DFT results

Compound  Symmetry  System  experiment  Theory  Result
Ca3WO6  Fm-3m  at 3 GPa  Ca3WO6 (P21/c) at ambient pressure: band gap = 3.6 eV (powder, diffuse reflectance)  B3LYP  calculated E_gap 4.57 eV
ThSe2Cl2  C2/m  nanosheet, layer count 2  -  MGGAC  surface electron affinity 4.24 eV